DFT results

Within hybrid DFT (HSE06), Zr3PtNiCuAl3 [P-6] is found to have a volume of 16.7 Å³ per atom.

Within r²SCAN+rVV10, triclinic C14H6Ag2N2NiO10 [P-1, triclinic] is found to have an elastic constant (C44) of 16.4 GPa, an elastic constant (C55) of 22.7 GPa, an elastic constant (C66) of 13.0 GPa, an elastic constant (C14) of -1.7 GPa, an elastic constant (C15) of 3.8 GPa and an elastic constant (C16) of -7.1 GPa.

Within DFT (r2SCAN), orthorhombic CuAsO4 [Cmcm, orthorhombic] is found to have a shear modulus of 59 GPa and a Young's modulus of 146 GPa.

monoclinic FeTc2O8 [C2/m, monoclinic] was studied in r²SCAN+rVV10, where its states at the Fermi level per eV per atom of its element (Fe 3d) equals 1.27, its states at the Fermi level per eV per atom of its element (Tc 4d) equals 0.30 and its states at the Fermi level per eV per atom of its element (O 2p) equals 0.063.

Within hybrid DFT (HSE06), In substituting for Hg in a sheet of HgI2 (1 in 8) is found to have a theoretical widest gap near the Fermi level of 2.164 eV and a theoretical gap between filled and empty levels of 0.000 eV.

orthorhombic CaAlB14 [Imma, orthorhombic] was studied in DFT (r2SCAN), where its field gradient Vzz (Ca) equals 2.33 ×10²¹ V/m², its field gradient's asymmetry (Ca) equals 0.78, its quadrupole coupling size (Ca) equals 2.29 MHz, its highest NQR line (Ca) equals 0.459 MHz, its field gradient Vzz (Al) equals 3.91 ×10²¹ V/m² and its field gradient's asymmetry (Al) equals 0.85.

trigonal Co2NiGa3(11-20) surface [P-3m1, trigonal] was studied in DFT (r2SCAN), where its work function equals 4.77 eV.

Within DFT (r2SCAN), rhombohedral Ti4Co3Ni [R-3m, rhombohedral] is found to have an interband ε2 (0.5 eV) of 83, an interband ε2 (0.75 eV) of 37, an interband ε2 (1 eV) of 20, an interband ε2 (1.25 eV) of 17, an interband ε2 (1.5 eV) of 16 and an interband ε2 (2 eV) of 16.

Within r²SCAN and PBEsol+U, monoclinic ZrV2Se4 [Cm, monoclinic] (remark: signs depend on the cell's orientation) is found to have a piezoelectric stress coefficient (e31) of 0.18 C/m², a piezoelectric stress coefficient (e32) of 0.19 C/m², a piezoelectric stress coefficient (e33) of -0.41 C/m² and a piezoelectric stress coefficient (e35) of -0.29 C/m².

Within hybrid DFT (HSE06), La3Mn2Sb3O14 [R-3m] is found to have an electronic permittivity of 3.96, a refractive index of 1.99, a birefringence of 0.004, a reflectance below the gap of 0.110 and an electronic polarisability of 34.9 Å³ per formula unit.

Interstitial O in wolframite-type MgWO4 [P2/c] was studied in hybrid DFT (HSE06), where its transition level above valence band (+2/+1) equals 0.85 eV, its transition level below conduction band (+2/+1) equals 3.99 eV, its transition level above valence band (+1/0) equals 1.44 eV, its transition level below conduction band (+1/0) equals 3.41 eV, its transition level above valence band (0/-2) equals 3.46 eV and its transition level below conduction band (0/-2) equals 1.39 eV.

As measured, MgGeP2 (sphalerite, F-43m) has a band gap of 2.0 eV. tetragonal MgGeP2 [I-42d, tetragonal] was studied in DD-r²SCANH with spin-orbit coupling, where its theoretical band gap equals 2.25 eV.

Within DFT (r2SCAN), NbO-type WN (remark: without LO-TO splitting) is found to have a highest zone-center phonon of 594 cm⁻¹.

cubic Cs2KRuF6 [Fm-3m, cubic] was studied in DFT (r2SCAN), where its energy above hull equals 0.0 meV/atom, its cohesive energy equals 4.04 eV/atom and its density equals 4.59 g/cm³.

Within DFT (r2SCAN), tetragonal Y2O2Te [I4/mmm, tetragonal] is found to have a formation energy of -3.25 eV per atom.

Measurements on URu2Si2 (I4/mmm) find a volume of 16.32 Å³/atom (diffraction). tetragonal URu2Si2 [I4/mmm, tetragonal] was studied in optB86b-vdW, where its volume equals 16.3 Å³ per atom.

hexagonal Zr5GaBi [P63/mmc, hexagonal] was studied in DFT (r2SCAN), where its density equals 7.91 g/cm³, its energy above competing phases equals 257 meV/atom, its cohesive energy equals 4.99 eV/atom and its states at Fermi level equals 0.99 per eV per atom.

Within CHGNet 0.3.0 (machine-learned potential), post-perovskite MgGeO3 (biaxial ε∥ = +0.5%, (100) plane) is found to have an energy relative to the unstrained cell of 0.500 meV/atom and a mean in-plane stress, positive in tension of 1.623 GPa.

rhombohedral CoPtCu5 [R3m, rhombohedral] (biaxial ε∥ = -1.2%, (0001) plane) was studied in EAM (force field), where its energy relative to the unstrained cell equals 3.049 meV/atom and its mean in-plane stress, positive in tension equals -3.545 GPa.

Within DFT (r2SCAN), B on Ge's site next to S on Ge's site in diamond-cubic Ge [Fd-3m] is found to have a transition level above valence band (+1/0) of 0.24 eV.

Within r²SCAN shifted to the HSE06 gap, triclinic Ba2B2O5 [P-1, triclinic] is found to have an onset of direct absorption at 1 per μm of 6.21 eV, a theoretical onset above band gap of 0.58 eV, an onset of direct absorption at 10 per μm of 6.93 eV, a direct absorption at 589 nm of 0.00 per μm and an efficiency of an ideal solar cell 0.5 μm thick by direct absorption of 0.0 %.

orthorhombic Cs2NiFeO4 [P2221, orthorhombic] was studied in hybrid DFT (HSE06), where its magnetic moment equals 0.00 μB per atom.

MgZr2Ni9 [P4/mmm] was studied in DFT (r2SCAN), where its interband ε2 (0.5 eV) equals 28, its interband ε2 (0.75 eV) equals 17, its interband ε2 (1 eV) equals 25, its interband ε2 (1.25 eV) equals 34, its interband ε2 (1.5 eV) equals 52 and its interband ε2 (2 eV) equals 37.

As measured, La2Pd2In (P4/mbm) has a bulk modulus of 48 GPa (linear compressibilities under hydrostatic pressure). Within DFT-PBEsol, tetragonal La2Pd2In [P4/mbm, tetragonal] is found to have a bulk modulus of 80 GPa.

Electron carriers in orthorhombic AgBi2InS5 [Cmc21, orthorhombic] was studied in HSE06 with spin–orbit coupling, where its Seebeck coefficient at 300 K (doping 1e+18 per cm³) equals -478 μV/K, its Seebeck coefficient at 300 K (doping 1e+19 per cm³) equals -284 μV/K, its Seebeck coefficient at 300 K (doping 1e+20 per cm³) equals -113 μV/K and its Seebeck coefficient at 300 K (doping 1e+21 per cm³) equals -48 μV/K.

monoclinic B2SeS2 [C2, monoclinic] was studied in r²SCAN+rVV10, where its magnetic moment equals 0.00 μB per atom.

Within DFT (r2SCAN), hexagonal HfZn2 [P63/mmc, hexagonal] is found to have a resistivity times mean free path along worst axis of 53.9 ×10⁻¹⁶ Ω m².

orthorhombic CaAgO2 [Cmme, orthorhombic] was studied in DFT (r2SCAN), where its plasma frequency equals 2.81 eV, its rms Fermi velocity equals 4.65 ×10⁵ m/s, its resistivity times mean free path equals 31.1 ×10⁻¹⁶ Ω m², its lowest plasma frequency equals 1.23 eV, its highest plasma frequency equals 4.43 eV and its resistivity times mean free path along best axis equals 13.2 ×10⁻¹⁶ Ω m².

An O vacancy in MgAl2O4 spinel [Fd-3m, cubic] was studied in hybrid DFT (HSE06) (remark: further charges may be stable), where its zero phonon line (electron capture at charge +2) equals 3.72 eV and its mean phonon energy (electron capture at charge +2) equals 64 meV.

Within r²SCAN+rVV10, orthorhombic ordered Ba0.5Ca0.5AuAs(201) surface [Pnnm, orthorhombic] is found to have a surface ionization energy of 3.55 eV.

Within DFT (r2SCAN), cubic CoNiCuAl [F-43m, cubic] is found to have a shear modulus of 74.0 GPa, a Young's modulus of 193 GPa, a Poisson ratio of 0.30, a density of 7.53 g/cm³, a hydrostatic bulk modulus of 164 GPa and a universal anisotropy index of 4.2.

tetragonal BaGe2P2 [P42mc, tetragonal] was studied in DFT (r2SCAN), where its rms displacement along one axis at 0 K (Ba) equals 0.044 Å, its rms displacement along one axis at 0 K (Ge) equals 0.041 Å and its rms displacement along one axis at 0 K (P) equals 0.052 Å.